Calculated properties

C$_{24}$H$_{16}$F$_4$I$_2$N$_2$ (P$\bar{1}$, #2), uniaxial [010] strain of +2.4% by rVV10 → cell length a 6.066 angstrom, b lattice parameter 9.344 angstrom, unit-cell parameter c 10.77 angstrom, D$_{calc}$ 2.034 g cm⁻³, average nearest-neighbor distance 1.244 angstrom, distance from carbon to the closest atom in its first coordination shell 1.087 angstrom; vs observed: C24H16F4I2N2 (P-1): a = 6.899, b = 9.007, c = 10.535 Å (single crystal, 173 K, single-crystal X-ray diffraction, on the paper's own axes)
terbium ferroborate (P3$_1$21, #152) by r²SCAN+U → B–O nearest-neighbor distance 1.36 angstrom, Fe–O nearest-neighbor distance 1.97 angstrom, Tb–O nearest-neighbor distance 2.32 angstrom
YSc$_6$GaN$_8$ (Cmmm, #65) by SCAN0 → calculated band-gap energy 2.24 eV
Ba$_2$Mg$_6$GaSi$_2$ (Cm, #8) by SevenNet-l3i5 (machine-learned potential) → formation enthalpy -0.21 eV/atom